Calculated properties

YIn3Se4 [R-3m] was studied in r2SCAN+rVV10 shifted to the HSE06 gap, where its calculated blueshift of the absorption onset from the bandgap equals 0.72 eV, its photon energy at which the direct absorption coefficient reaches 10 μm⁻¹ equals 1.72 eV, its direct contribution to the absorption coefficient at 589 nm equals 15 per μm and its ideal solar cell efficiency for a 0.5 μm thick absorber with direct absorption only equals 5.6 %.
Holes in MgHgSn₂P₄ [I4̄] was studied in HSE06 + spin-orbit coupling, where its absolute Seebeck coefficient S(T = 900 K) at doping level N = 1e+18 cm⁻³ equals 696 μV/K, its absolute Seebeck coefficient S(T = 900 K) at doping level N = 1e+19 cm⁻³ equals 498 μV/K, its absolute Seebeck coefficient S(T = 900 K) at doping level N = 1e+20 cm⁻³ equals 304 μV/K and its absolute Seebeck coefficient S(T = 900 K) at doping level N = 1e+21 cm⁻³ equals 132 μV/K.
Within r2SCAN shifted to the HSE06 gap, K2PbP2O7 [P-1] is found to have a long-wavelength refractive index of 1.71, an electronic contribution to the dielectric constant of 2.91, a RI at 589 nm of 1.73, a long-wavelength birefringence of 0.026, a birefringence (λ = 589 nm) of 0.028 and an Abbe coefficient of 45.
Within HSEsol, the (11-20) surface of ScInAl2N4 [P3m1] (8.3 Å film) is found to have a calculated smallest valence-to-conduction band gap at the same k-point of 2.507 eV.
NpCo2 [Fd-3m] was studied in GGA-PBEsol, where its mean atomic volume equals 12.7 Å^3/atom. In experiments on it, the volume is 14.56 Å³/atom (diffraction).
Within PET-OMAD-S (machine-learned potential), the (100) surface of BaCu2GaS4 [I-42m] (9.5 Å film) (remark: doubtful: the cell's symmetry or starting geometry may have kept it from a lower structure) is found to have a surface energy σ of 0.38 J/m2.
Within GGA-PBEsol, Mn₃SiC [I4/mcm] (remark: doubtful) is found to have a density ρ of 6.700 g/cm^3, a mean NN distance of 1.984 angstrom, a cell length a of 5.121 angstrom, a c-axis lattice parameter of 7.748 angstrom and a mean nearest-neighbour (NN) distance of silicon for a coordination number of 8 of 2.440 angstrom.
Ti₂Co₃Ni₂Al₃ [P4mm] (at a pressure of 6 GPa) was studied in GGA-PBEsol, where its mean atomic volume equals 11.6 Å^3/atom.
MgZrZn [I4mm] was studied in r²SCAN, where its mean atomic volume equals 19.4 Å^3/atom.
RbKAu₄As₂ [I4̄] was studied in r2SCAN+rVV10, where its CBM effective mass equals 0.30 m0.
Within r²SCAN, 8H-ZnS is found to have a powder SHG coefficient of 6.04 pm/V, a maximum SHG coefficient d for parallel pump and harmonic polarizations of 11.5 pm/V and a Miller's rule coefficient Δ of 0.070 pm/V.
Ag6AlSn [P4/mmm] was studied in r²SCAN, where its ⟨V_Bader⟩(Ag) equals 18.2 Å3, its ⟨V_Bader⟩(Al) equals 12.2 Å3 and its ⟨V_Bader⟩(Sn) equals 20.4 Å3.
a TmAu(110)/tin monoxide (001) stack was studied in r2SCAN+rVV10 (remark: this method failed a lab check: work of separation), where its separation work equals 0.96 J/m2.
Within r²SCAN, Mn₇InN₂ [P4/mmm] (remark: metallic, and in good metals electrons carry most of the heat) is found to have a Pugh ratio (K/G) of 1.52, a longitudinal wave velocity of 5.48 km/s, a transverse wave speed cT of 3.24 km/s, an average sound speed v_avg of 3.59 km/s, a TD of 455 K and a minimum lattice thermal conductivity κ_min of 1.2 W/m-K.
Within r2SCAN+rVV10, Fe₂Rh₅Si [Pbam] is found to have a mean atomic volume of 13.2 Å^3/atom.
Cs₅As₆I [P6̄m2] was studied in HSE, where its calculated Eg (direct) equals 0.44 eV.
CdZn7 [Fm-3m] was studied in r²SCAN, where its mean atomic volume equals 15.4 Å^3/atom.
W₅Se₈Te₂ [P3m1] was studied in rMS-RPBEl (remark: doubtful: it includes the strain energy of another functional's geometry), where its E_form equals -0.11 eV per atom.
Within r2SCAN and HSE06, Gd₂CuO₄ [Cmce] is found to have a strongest IR peak position of 314 1/cm, an integrated molar absorption coefficient of the strongest IR band of 1165 km/mol, a sum of IR intensities of 5302 km/mol and a highest polar longitudinal optical phonon frequency of 637 1/cm.
Within rVV10, C₁₄H₄S₁₂ [P1̄] is found to have an E_form of 0.20 eV per atom.
Within GGA-PBEsol, ScCuSSe [C2/m] is found to have a mean atomic volume of 18.8 Å^3/atom.
Within r²SCAN, VPd₂Au [P4/mmm] (under uniaxial strain of +0.75% in the [100] direction) is found to have a frequency of the lowest Γ-point optical mode (negative values denote imaginary frequencies) of 70.51 1/cm.
Within r2SCAN+rVV10, Fd-3m ScNi2(100) on P-3m1 La2O3(0001) is found to have a minimum distance across the interface d_min of 2.00 angstrom and an interface dipole (ID) of 1.96 eV.
CrAsSe₃ [Pnma] was studied in r2SCAN+rVV10, where its absolute value of eQV_zz/h at the arsenic nucleus equals 102 MHz and its highest-frequency As NQR line equals 51.0 MHz.